the Mo-Rh compound MoRh<sub>8</sub> (I4/mmm) was studied in DFT (r2SCAN), where its elastic constant (C11) equals 517 GPa, its elastic constant (C12) equals 122 GPa, its elastic constant (C13) equals 207 GPa, its elastic constant (C33) equals 442 GPa, its elastic constant (C44) equals 202 GPa and its elastic constant (C66) equals 117 GPa. Mn<sub>4</sub>Be<sub>3</sub>Si<sub>3</sub>O<sub>12</sub>Se (P-43n) (T = 600 K) was studied in r²SCAN+U, where its cubic forces at classical thermal displacements percent of harmonic equals 21, its four phonon percent of heat carrying phonons scattering equals 10 and its tunnelling percent of conductivity equals 15. GaCrSnO<sub>6</sub> (gallium chromium tin oxide) (P4<sub>2</sub>nm) was studied in DFT (r2SCAN), where its formation energy equals -1.82 eV per atom. Within hybrid DFT (HSE06), Sr2CoInO5 (Cmc21) is found to have a sizes of the largest moments within atomic spheres (Co) of 2.83 μB and a sizes of the largest moments within atomic spheres (O) of 0.32 μB. Within r²SCAN+U, Mg<sub>2</sub>ZnMnO<sub>4</sub> (magnesium zinc manganese oxide) (I-42m) (T = 600 K) is found to have a median free path (heat carriers) of 32 nm, a median speed (heat carriers) of 3.8 km/s and a median lifetime (heat carriers) of 8.6 ps. Nb<sub>6</sub>AlTe (niobium aluminum telluride) (Pm-3) was studied in DFT (r2SCAN), where its states at Fermi level with spin-orbit coupling equals 1.27 per eV per atom. Within DFT (r2SCAN), Ti<sub>3</sub>CeBa<sub>2</sub>H<sub>3</sub>O<sub>6</sub> (P6<sub>3</sub>/mmc) is found to have a volume of 12.8 Å³ per atom. Within DFT (PBEsol), YNaSeTe (I2<sub>1</sub>2<sub>1</sub>2<sub>1</sub>) is found to have a mean electron effective mass of 1.66 electron masses. Within DFT (r2SCAN), Au<sub>5</sub>GaSb (gold gallium antimonide) (P4/mmm) is found to have an electrons per atom (filled shells, Sb 5s) of 1.9, a band centre from the Fermi level (filled shells, Sb 5s) of -9.38 eV, an electrons per atom (filled shells, Sb 5p) of 3.4 and a band centre from the Fermi level (filled shells, Sb 5p) of -3.81 eV. Pd<sub>2</sub>CuGe (palladium copper germanide) (Cmcm) was studied in DFT (r2SCAN), where its states at the Fermi level equals 0.49 per eV per atom. Within r²SCAN+U, Ca<sub>2</sub>MnNpO<sub>6</sub> (calcium manganese neptunium oxide) (R-3) is found to have a net magnetic moment of 0.60 μB per atom. Within a calculation of effective masses (r²SCAN on HSE06's structure, without spin-orbit coupling), Ta<sub>2</sub>HfTeO<sub>10</sub> (I-4m2) is found to have a density-of-states mass of the electrons of 1.11 mₑ, a density-of-states mass of the holes of 1.98 mₑ, a mean hole mass of 1.29 mₑ, an electrons' least distance to the next band, among the states near their edge of 1.89 eV, an electron mass in the lightest direction of 0.49 mₑ and an electron mass in the heaviest direction of 30.46 mₑ. Within r²SCAN+rVV10, olivine-type Mg<sub>2</sub>SiSe<sub>4</sub> is found to have a net magnetic moment of 0.00 μB per atom. Within r²SCAN+rVV10, a film of trigonal CaCd<sub>2</sub>P<sub>2</sub>(0001) on trigonal BaMg<sub>2</sub>Sb<sub>2</sub>(0001) is found to have a work of separation of 0.943 J/m², a shortest distance across of 2.75 Å and an interface dipole of -0.280 eV. Within DFT (PBEsol), a neutral O interstitial in Ta10Ga6C (P-31m) (34-atom cell) is found to have a density of states within about 0.4 eV of the Fermi level of 0.346 states/eV per atom. Within DFT (r2SCAN), Ga<sub>6</sub>N<sub>2</sub>P<sub>3</sub>As (Cm) is found to have a mean distance from Ga to its nearest neighbour of 2.074 Å. Within DFT (r2SCAN), Al<sub>2</sub>GaIn<sub>3</sub>P<sub>2</sub>As<sub>4</sub> (P1) is found to have a volume of 24.6 Å³ per atom. Within r²SCAN+rVV10, amorphous Ge<sub>0.24</sub>Sb<sub>0.36</sub>Te<sub>0.26</sub>S<sub>0.14</sub> (remark: a learned potential made the glass; this method failed its lab check; its conductivities tend to be low) is found to have a Allen-Feldman thermal conductivity at 300 K of 0.158 W/(m K) and a thermal diffusivity at 300 K of 0.121 mm²/s. Within DFT (r2SCAN), CaPdZn (C2/m) is found to have a reflectance (450 nm) of 54 %, a reflectance (550 nm) of 66 %, a reflectance (633 nm) of 68 % and a reflectance (650 nm) of 68 %. Within DFT (r2SCAN), TiV2Al (F-43m) is found to have a Curie temperature of 1290 K, a mean field temperature of 1640 K and a magnon bandwidth of 712 meV. Within DFT (r2SCAN), BaAu3 (R-3m) is found to have a density of states within about 0.2 eV of the Fermi level of 0.262 states/eV per atom, a Drude plasma energy (mean over directions) of 4.345 eV, a Drude plasma energy (in the basal plane) of 5.159 eV, a Drude plasma energy (along c) of 1.848 eV, a resistivity times mean free path, ρλ (mean over directions) of 23.59 10⁻¹⁶ Ω m² and a resistivity times mean free path, ρλ (in the basal plane) of 17.30 10⁻¹⁶ Ω m². Y<sub>3</sub>Pd<sub>4</sub>As<sub>4</sub> (yttrium palladium arsenide) (Immm) was studied in DFT (r2SCAN) (remark: metallic, and in good metals electrons carry most of the heat), where its bulk over shear modulus equals 2.41, its longitudinal sound speed equals 4.76 km/s, its transverse sound speed equals 2.46 km/s, its mean sound speed equals 2.75 km/s, its Debye temperature equals 308 K and its minimum lattice thermal conductivity equals 0.76 W/(m K). Y<sub>7</sub>CoCl<sub>12</sub> (yttrium cobalt chloride) (R-3) was studied in r²SCAN with spin–orbit coupling, where its valence spin splitting equals 0.00 meV, its valence spin splitting coefficient α equals 0.00 eV Å, its conduction spin splitting equals 0.00 meV and its conduction spin splitting coefficient α equals 0.00 eV Å. NaAg3ZrSe4 (P-43m) was studied in PET-OMAD-S (machine-learned potential), where its bulk modulus equals 34 GPa. Within SevenNet-l3i5 (machine-learned potential), InNb<sub>4</sub>C<sub>2</sub>S (P-6m2) is found to have a lowest optical phonon at the zone centre (negative if imaginary) of 60.60 cm⁻¹. Within DFT (r2SCAN), the Ba-Zn-Sn compound Ba<sub>3</sub>Zn<sub>2</sub>Sn<sub>2</sub> (C2/m) is found to have a states at Fermi level with spin-orbit coupling of 0.50 per eV per atom. ordered TiIn<sub>0.5</sub>Al<sub>0.5</sub> (I-4m2) was studied in DFT (r2SCAN), where its density of states within about 0.2 eV of the Fermi level equals 0.478 states/eV per atom, its mean Fermi velocity equals 2.708 10⁵ m/s, its Drude plasma energy (mean over directions) equals 2.323 eV, its Drude plasma energy (in the basal plane) equals 2.163 eV, its Drude plasma energy (along c) equals 2.612 eV and its resistivity times mean free path, ρλ (mean over directions) equals 29.11 10⁻¹⁶ Ω m². Within DFT (r2SCAN), CoPdPt2 (R3m) is found to have a states at Fermi level with spin-orbit coupling of 0.98 per eV per atom. In experiments on KMgBi (P4/nmm), the band gap is 0.02 eV (single crystal, 5.2 K, scanning tunnelling spectroscopy). Within SCAN, KMgBi (P4/nmm) is found to have a calculated band gap of 0.60 eV. Within r²SCAN+U, Zn2GaV3O8 (R-3) is found to have a bulk over shear modulus of 2.45, a longitudinal sound speed of 7.39 km/s, a transverse sound speed of 3.80 km/s, a mean sound speed of 4.25 km/s, a Debye temperature of 577 K and a minimum lattice thermal conductivity of 1.7 W/(m K). AgGaSnSe4 (I-4) was studied in r²SCAN+rVV10 shifted to the HSE06 gap, where its refractive index at long wavelengths equals 2.74, its electronic permittivity equals 7.48, its refractive index at 589 nm equals 3.19, its birefringence at long wavelengths equals 0.017, its birefringence at 589 nm equals 0.046 and its onset of direct absorption at 1 per μm equals 1.87 eV. Within DFT (r2SCAN), Pd3CrS4 (P-43m) is found to have an elastic constant (C11) of 91.2 GPa, an elastic constant (C12) of 34.6 GPa and an elastic constant (C44) of 3.8 GPa.